Calculations on AlCu<sub>2</sub>Y<sub>2</sub> (space group Immm) with r²SCAN yield a principal EFG component V<sub>zz</sub> at the Y site of 1.86 ×10²¹ V/m², an yttrium electric field gradient (EFG) asymmetry parameter of 0.61, a principal EFG component V<sub>zz</sub> at the Cu site of 4.30 ×10²¹ V/m², a copper electric field gradient (EFG) asymmetry parameter of 0.27, an abs(C<sub>Q</sub>) for Cu of 22.9 MHz and a Cu NQR frequency ν<sub>NQR</sub> (highest line) of 11.6 MHz.
With r2SCAN+SOC, we obtain for a Lu-for-Sc substitution (site 2 of 3) in C<sub>2</sub>HfSb<sub>2</sub>Sc<sub>3</sub> (space group P3m1) (site fraction 1/12) (remark: doubtful: it includes the strain energy of another functional's geometry) a ΔE<sub>sub</sub> of 0.2 eV.
With HSE, we obtain for a Mg-for-Cu substitution in AgCuGa<sub>2</sub>O<sub>4</sub> (space group P-6m2) a (+1/0) level relative to the valence band maximum of 1.58 eV and a (+1/0) level's depth below the conduction band minimum of 0.06 eV.
Calculations on La<sub>6</sub>O<sub>12</sub>U (space group R-3) with HSE yield a calculated bandgap energy of 3.7 eV.
With r²SCAN, we obtain for cotunnite hafnia (space group Pnma) (absolute temperature 300 K) a cubic anharmonic force as a percentage of the harmonic force at classical thermal displacements of 10, a percent of heat-carrying phonon scattering due to four-phonon processes of 10 and a percentage contribution of tunneling to thermal conductivity of 6.
With r²SCAN, we obtain for TaNi3Se4 (space group P-43m) a volume scaling exponent of the magnetic moment of 0.17 and a B of 45.2 GPa.
With HSE, we obtain for Ca<sub>2</sub>F<sub>2</sub>Mg<sub>5</sub>O<sub>22</sub>Si<sub>8</sub> (space group C2/m) a calculated minimum direct energy gap of 7.06 eV and a calculated energy gap including spin-orbit interaction of 7.06 eV.
Calculations on Ge<sub>6</sub>MoTi<sub>2</sub> (space group C222) (same cell size and shape as V<sub>2</sub>MoGe<sub>6</sub>) with PET-OMAD-S (machine-learned potential) yield a Hill shear modulus of 111.1 GPa, an isotropic Young's modulus in the Voigt–Reuss–Hill (VRH) scheme of 273.8 GPa, a polycrystalline Poisson's ratio ν (Hill average) of 0.233, a speed of sound (longitudinal, polycrystalline) of 6.299 km s⁻¹, a polycrystalline shear wave velocity of 3.719 km s⁻¹ and a θ<sub>D</sub> from elastic constants of 504.0 K.
With r²SCAN, we obtain for CoCuSnTi (space group F-43m) a density-of-states mass of conduction electrons of 1.5 m_0, a N<sub>c</sub> at 300 K of 4.7e+19 per cm³, a spacing of the two lowest conduction bands in the spin channel of the CBM of 0.58 eV, a hole mass of 1.9 m_0, a hole DOS mass m<sub>dh</sub> of 4.3 m_0 and an effective density of states in the valence band at 300 K of 2.2e+20 per cm³.
With r²SCAN, we obtain for Ti (space group Cmcm) a ΔE<sub>f</sub> of 0.0 eV atom⁻¹.
With r²SCAN, we obtain for Ni<sub>2</sub>SnSr (space group P6<sub>3</sub>/mmc) a principal EFG component V<sub>zz</sub> at the Sr site of -8.30 ×10²¹ V/m², a strontium electric field gradient (EFG) asymmetry parameter of 0.00, an abs(C<sub>Q</sub>) for Sr of 61.2 MHz, a Sr NQR frequency ν<sub>NQR</sub> (highest line) of 10.2 MHz, a principal EFG component V<sub>zz</sub> at the Ni site of 3.18 ×10²¹ V/m² and a nickel electric field gradient (EFG) asymmetry parameter of 0.00.
With r²SCAN, we obtain for B<sub>2</sub>Pt<sub>5</sub> (space group C2/c) a mass density of 17.63 g/cm^3, a cohesive energy E<sub>c</sub> of 6.05 eV atom⁻¹ and a density of states at the Fermi level of 0.37 per eV per atom.
Calculations on melt-quenched amorphous B<sub>18.6</sub>Si<sub>18.6</sub>O<sub>57.7</sub>N<sub>5</sub> with r2SCAN+rVV10 (remark: a learned potential made the glass) yield a clamped-ion relative permittivity of 2.26 and a static dielectric constant κ of 3.94.
With MACE-MPA-0 (machine-learned potential), we obtain for a neutral B interstitial in Ba2CuN2 (space group I4/mmm) (25-atom cell, from the pure elements) a formation energy of -3.3 eV.
In experiments on PtTe2 (P-3m1), the volume is 24.43 Å³/atom (diffraction). With HSE, we obtain for 1T-platinum ditelluride a volume of 25 Å³ per atom.
With PET-OMat-S (machine-learned potential), we obtain for Bi<sub>2</sub>SiZn (space group I-42d) (remark: without LO-TO splitting) a maximum zone-center phonon frequency (no LO-TO splitting) of 287 cm-1.
With r2SCAN+rVV10, we obtain for AgInSTe (space group I2<sub>1</sub>2<sub>1</sub>2<sub>1</sub>) a principal EFG component V<sub>zz</sub> at the Te site of -24.8 ×10²¹ V/m², a tellurium electric field gradient (EFG) asymmetry parameter of 0.86, a principal EFG component V<sub>zz</sub> at the S site of -8.40 ×10²¹ V/m², a sulfur electric field gradient (EFG) asymmetry parameter of 0.45, an abs(C<sub>Q</sub>) for S of 14.1 MHz and a S NQR frequency ν<sub>NQR</sub> (highest line) of 7.29 MHz.
Calculations on F<sub>6</sub>IRb (space group R-3m) with PET-MAD-S 1.6 (machine-learned potential) yield a lowest q = 0 optical phonon frequency ν<sub>opt</sub> (minus sign if imaginary) of -46.67 cm-1.
With GGA-PBEsol, we obtain for GaGeLaY (space group Amm2) (remark: without LO-TO splitting) a maximum zone-center phonon frequency (no LO-TO splitting) of 202 cm-1.
With r²SCAN, we obtain for AlCeGeO (space group P4/nmm) a ΔE<sub>f</sub> of -1.8 eV atom⁻¹.
Calculations on B<sub>2</sub>Co<sub>5</sub>Ga (space group Immm) with GGA-PBEsol yield a bulk modulus B of 239 GPa.
Calculations on GeScZn<sub>2</sub> (space group P4/mmm) with r²SCAN yield an ε<sub>1</sub> at 633 nm of -3.8 and an imaginary permittivity ε″ at 633 nm of 37.
Calculations on Ba2Cu(BO3)2 (space group C2/m) with r²SCAN yield a frequency of the highest phonon mode of 1371 cm-1, a highest LO phonon frequency at Γ of 1371 cm-1, an average phonon frequency ⟨ω⟩ of 447 cm-1, a Debye temperature from the first moment of the phonon density of states of 857 K, a largest frequency gap in the phonon band structure of 212 cm-1 and a vibrational energy at 0 K of 83.1 meV/atom.
Calculations on PtSTe<sub>3</sub>Ti (space group P3m1) (same cell size and shape as PtPdTe<sub>3</sub>S) with rVV10 yield a DOS within ~0.2 eV of E<sub>F</sub> of 0.660 states/eV per atom, a spin polarization ratio near the Fermi energy of 66.17 % and a max. atomic spin moment m<sub>s</sub> of 0.348 Bohr magnetons.
Calculations on BiLaO<sub>2</sub>Se (space group Amm2) with r²SCAN yield a mass density of 7.57 g/cm^3 and a cohesive energy E<sub>c</sub> of 5.08 eV atom⁻¹.
With r²SCAN, we obtain for the (110) half-Heusler PdSbY surface (terminated by PdSbY over PdSbY) an outward shift δz of outer Y atoms with respect to mid-slab of -0.07 Å, an outward shift δz of outer Pd atoms with respect to mid-slab of -0.17 Å and an outward shift δz of outer Sb atoms with respect to mid-slab of 0.09 Å.
With r2SCAN + SOC, we obtain for mobile holes (h⁺) in gallium niobate (GaNbO<sub>4</sub>) (space group I-4) (remark: The holes are so heavy that they may hop rather than move in bands, which the calculation assumes) a peak thermoelectric power factor per relaxation time at 300 K of 24 ×10¹⁰ W/(m K² s), a peak thermoelectric power factor per relaxation time at 600 K of 30 ×10¹⁰ W/(m K² s) and a peak thermoelectric power factor per relaxation time at 900 K of 30 ×10¹⁰ W/(m K² s).
With r2SCAN+rVV10, we obtain for Ir(110) on a Ga<sub>2</sub>AsP(100) [zincblende (110)] substrate (remark: this method failed a lab check: work of separation) a work of separation per unit area of 3.86 J/m^2.
With BLYP, we obtain for Ca<sub>2</sub>Ga<sub>3</sub>Ir<sub>4</sub>Zn (space group P-4m2) a DOS within ~0.2 eV of E<sub>F</sub> of 0.338 states/eV per atom.
With r²SCAN, we obtain for a neutral interstitial B atom in Ge<sub>2</sub>PTi<sub>3</sub>Zr<sub>3</sub> (space group P-62m) (27-atom supercell, elemental reference states) a formation energy of 1.1 eV.
When La2Ti2O7 (monoclinic perovskite, P21) is measured, the band gap is 3.8 eV. Calculations on orthorhombic lanthanum dititanate (space group Cmc2<sub>1</sub>) with HSE yield a calculated bandgap energy of 4.5 eV.
Calculations on Ce<sub>3</sub>InPt<sub>3</sub>Sn<sub>2</sub> (space group Amm2) with r²SCAN yield an electron occupation of the 5d subshell per cerium atom of 2.2, a DOS-weighted average of E − E<sub>F</sub> over occupied Ce 5d states of -2.71 eV, an electron occupation of the 4f subshell per cerium atom of 1.2, a DOS-weighted average of E − E<sub>F</sub> over occupied Ce 4f states of -0.25 eV, an electron occupation of the 5d subshell per platinum atom of 8.9 and a DOS-weighted average of E − E<sub>F</sub> over occupied Pt 5d states of -3.57 eV.